{"formula": "La3YO6", "sg": "Ia-3, cubic", "case": "neutral Y vacancy defect, Y-rich", "xc": "r2SCAN meta-GGA", "defect formation enthalpy ΔHf [eV]": 13.00}
{"formula": "Ba3Cu", "sg": "Cmcm, orthorhombic", "xc": "r²SCAN+rVV10", "cohesion energy [eV/atom]": 2.63, "density ρ [g cm⁻³]": 4.20}
{"formula": "Pt(110)–1L MoSe2 interface", "xc": "r²SCAN+rVV10", "work of separation without relaxation [J m-2]": 1.666, "equilibrium interlayer distance deq [angstrom]": 2.299, "contact work function [eV]": 5.355, "ΔE_vac on adding the sheet [eV]": -0.667}
{"formula": "ordered Mg0.75Hg0.25O", "sg": "Cmmm, orthorhombic", "case": "Al dopant on a Mg site, site 2a at 0 0 0, in equilibrium with the phases into which the crystal would decompose", "xc": "r²SCAN with HSE06 band edges", "formation energy for EF in the middle of the band gap [eV]": 0.03}
{"formula": "Ti2Rh5Si", "sg": "Pbam, orthorhombic", "xc": "r2SCAN meta-GGA", "imaginary dielectric function ε2 (interband only) at 0.5 eV": 44, "imaginary dielectric function ε2 (interband only) at 0.75 eV": 32, "imaginary dielectric function ε2 (interband only) at 1 eV": 33, "imaginary dielectric function ε2 (interband only) at 1.25 eV": 30, "imaginary dielectric function ε2 (interband only) at 1.5 eV": 30, "imaginary dielectric function ε2 (interband only) at 2 eV": 31}
{"formula": "C13H17NO3", "sg": "Cc, monoclinic", "xc": "r²SCAN+rVV10", "C 2p electron count per atom (filled states)": 2.8, "centroid of the occupied C 2p PDOS (E_VBM = 0) [eV]": -4.56, "H 1s electron count per atom (filled states)": 0.7, "centroid of the occupied H 1s PDOS (E_VBM = 0) [eV]": -5.17, "O 2p electron count per atom (filled states)": 4.7, "centroid of the occupied O 2p PDOS (E_VBM = 0) [eV]": -3.32}
{"formula": "Sc4CoNi2Pt", "sg": "R-3m, rhombohedral", "xc": "r²SCAN+SOC", "m_orb(Co) for M ∥ c [Bohr magnetons]": 0.047, "m_orb(Ni) for M ∥ c [Bohr magnetons]": 0.031, "Co orbital moment for magnetization along the a axis [Bohr magnetons]": 0.047, "Ni orbital moment for magnetization along the a axis [Bohr magnetons]": 0.031}
{"formula": "Ti(0001) on a Ti2AlN(0001) substrate", "xc": "r²SCAN+rVV10", "work of interfacial separation [J m-2]": 4.83, "shortest distance across the interface [angstrom]": 2.90, "contact potential difference Φ(Ti) − Φ(Ti2AlN) [eV]": -0.262}
{"formula": "β-Al1.25In0.25Ga0.5O3/β-Ga1.25Al0.75O3, coherently strained to (001)-oriented β-Ga1.25Al0.75O3", "xc": "a dielectric-dependent hybrid+SOC", "remark": "this method failed a lab check: barrier for holes", "valence-band offset (β-Al1.25In0.25Ga0.5O3 minus β-Ga1.25Al0.75O3) [eV]": -0.129}
{"formula": "PdHf3S6", "sg": "R-3", "xc": "r2SCAN meta-GGA", "fraction of incident sunlight absorbed by an opaque specimen [%]": 66, "light transmittance τv of a 10 nm layer [%]": 55, "width of the hyperbolic frequency range [eV]": 0.00, "mean imaginary dielectric constant ε₂ due to interband transitions at wavelengths of 800 to 2500 nm": 11}
{"formula": "ZnIn2Te4 (zinc indium telluride)", "sg": "I-4, tetragonal", "xc": "r²SCAN and r²SCAN+rVV10", "max. EO coefficient rij [pm/V]": 6.22, "max. electro-optic FOM (n³r) [pm/V]": 161, "maximum electro-optic figure of merit n³r/ε (ε along the field) [pm/V]": 13.8}
{"formula": "BaRu2Sb2", "sg": "I4/mmm, tetragonal", "xc": "r²SCAN+rVV10", "density of states at the Fermi level [per eV per atom]": 0.32}
{"formula": "NaCaInBr6", "sg": "P-31c, trigonal", "xc": "r²SCAN+rVV10", "electric field gradient (EFG) Vzz at sodium nuclei [×10²¹ V/m²]": -0.036, "EFG asymmetry parameter η at the Na site": 0.00, "absolute value of the nuclear quadrupole coupling constant of sodium [MHz]": 0.090, "max. NQR freq. (Na) [MHz]": 0.045, "electric field gradient (EFG) Vzz at calcium nuclei [×10²¹ V/m²]": 0.59, "EFG asymmetry parameter η at the Ca site": 0.00}
{"formula": "Ca3Zn3Al2", "sg": "Pnma, orthorhombic", "xc": "r2SCAN meta-GGA", "ħω_p [eV]": 2.40, "RMS Fermi velocity [×10⁵ m/s]": 2.95, "product of electrical resistivity ρ and carrier mean free path λ [×10⁻¹⁶ Ω m²]": 27.4, "lowest free-carrier plasma energy [eV]": 2.40, "maximum Drude plasma frequency [eV]": 2.41, "ρλ product along the best axis [×10⁻¹⁶ Ω m²]": 26.4}
{"formula": "K2CdCr2O8·2H2O", "sg": "P-1, triclinic", "case": "electrons", "xc": "r²SCAN+SOC", "thermoelectric power at 900 K and a carrier density of 1e+18 cm⁻³ [uV/K]": -806, "thermoelectric power at 900 K and a carrier density of 1e+19 cm⁻³ [uV/K]": -608, "thermoelectric power at 900 K and a carrier density of 1e+20 cm⁻³ [uV/K]": -409, "thermoelectric power at 900 K and a carrier density of 1e+21 cm⁻³ [uV/K]": -211}
{"formula": "Nb12ZnIn3", "sg": "Pmmm", "xc": "r2SCAN meta-GGA", "In 5p electron count per atom (filled states)": 2.3, "In 5p-band center vs. EF (occupied states) [eV]": -2.65}
{"formula": "Ti2Ta2Ru", "sg": "I4/mmm, tetragonal", "xc": "r2SCAN meta-GGA", "density ρ [g cm⁻³]": 11.34, "average nearest-neighbour interatomic distance [angstrom]": 2.739, "cell parameter a [angstrom]": 3.115, "unit cell dimension c [angstrom]": 16.86, "mean bond length between the Ta site and its 14 nearest neighbours [angstrom]": 3.013}
{"formula": "Ca3UN4", "sg": "I4/mmm, tetragonal", "xc": "HSE06 hybrid DFT", "net magnetic moment μ [Bohr magnetons per atom]": 0.00}
{"formula": "YMn2Se4", "sg": "Cmcm, orthorhombic", "xc": "r²SCAN+SOC", "Y orbital moment for magnetization along the a axis [Bohr magnetons]": -0.002, "m_orb(Y) for M ∥ c [Bohr magnetons]": -0.002}
{"formula": "NiPtF6", "sg": "R-3", "case": "(10-14) surface, ending in half a plane of F over half a plane of F and NiPtF2, from the bulk band edges", "xc": "HSE06 hybrid DFT", "surface electron affinity χ [eV]": 5.99}
{"formula": "RbNb6S8", "sg": "P-6, hexagonal", "xc": "r2SCAN meta-GGA", "density ρ [g cm⁻³]": 5.35, "energy relative to the most stable decomposition products [meV per atom]": -69, "cohesion energy [eV/atom]": 5.54, "electronic DOS g(EF) [per eV per atom]": 0.14}
{"formula": "I41/a CaMoO4(001) on Fm-3m PrN(100)", "xc": "r²SCAN+rVV10", "work of interfacial separation [J m-2]": 0.808, "shortest distance across the interface [angstrom]": 2.60, "potential step due to the interface dipole [eV]": 0.502}
{"formula": "C10H8BiCl3N2", "sg": "P-1, triclinic", "xc": "r²SCAN+rVV10", "electron density-of-states effective mass [m₀]": 2.6, "effective density of states at the conduction band edge at 300 K [cm⁻³]": 1.1e+20, "energy difference between the first and second conduction bands [eV]": 0.03, "valence-band hole effective mass [m₀]": 7.8, "valence band DOS mass [m₀]": 7.1, "VB effective density of states at 300 K [cm⁻³]": 4.8e+20}
{"formula": "K2SiS4", "sg": "P-1, triclinic", "case": "temperature: 300", "xc": "Boltzmann equation in the hybrid HSE06", "mode-averaged relative phonon linewidth ⟨Γ/ω⟩ (HSE06 + BTE, 300 K) [%]": 11.51}
{"formula": "Pb2Zn3STe4", "sg": "R3m, rhombohedral", "xc": "HISS", "calculated minimum direct band gap [eV]": 1.276, "direction-averaged hole mass mh (harmonic mean) [m₀]": 0.332}
{"formula": "Dy2TiO5", "sg": "Pnma", "case": "at 600 K", "xc": "r2SCAN meta-GGA", "cubic-to-harmonic force ratio in percent at classical thermal displacements": 20, "percentage contribution of four-phonon processes to the scattering of heat-carrying phonons": 6, "percentage contribution of tunneling to thermal conductivity": 19}
{"formula": "Sn3S", "sg": "Pmm2", "xc": "r²SCAN+rVV10", "ħω_p [eV]": 5.61, "RMS Fermi velocity [×10⁵ m/s]": 9.69, "product of electrical resistivity ρ and carrier mean free path λ [×10⁻¹⁶ Ω m²]": 16.3, "lowest free-carrier plasma energy [eV]": 5.31, "maximum Drude plasma frequency [eV]": 6.13, "ρλ product along the best axis [×10⁻¹⁶ Ω m²]": 15.8}
{"formula": "Ca6SnO8", "sg": "Fm-3m, cubic", "xc": "a hybrid's calculation of manganese's light (HSE06 ΔSCF on r²SCAN+U's structure, scaled to measurement)", "Mn²⁺ emission energy [eV]": 2.114}
{"formula": "MnNiSe4", "sg": "C2/m, monoclinic", "xc": "GAM", "net magnetic moment μ [Bohr magnetons per atom]": 0.48}
{"formula": "ordered Na1.5Li0.5TiO3", "sg": "C2/m, monoclinic", "xc": "r2SCAN meta-GGA", "Ti 3d electron count per atom (filled states)": 2.0, "centroid of the occupied Ti 3d PDOS (E_VBM = 0) [eV]": -2.79, "O 2p electron count per atom (filled states)": 5.1, "centroid of the occupied O 2p PDOS (E_VBM = 0) [eV]": -1.80}
{"formula": "BeSe0.108S0.892", "sg": "F-43m, cubic", "case": "random alloy", "xc": "r2SCAN meta-GGA", "mean first-shell distance R for Be–S pairs [angstrom]": 2.11, "mean first-shell distance R for Be–Se pairs [angstrom]": 2.20}
{"formula": "NaAcO2", "sg": "I41/amd, tetragonal", "xc": "r2SCAN meta-GGA", "electric field gradient (EFG) Vzz at oxygen nuclei [×10²¹ V/m²]": -3.24, "EFG asymmetry parameter η at the O site": 0.78, "absolute value of the nuclear quadrupole coupling constant of oxygen [MHz]": 2.01, "max. NQR freq. (O) [MHz]": 0.550}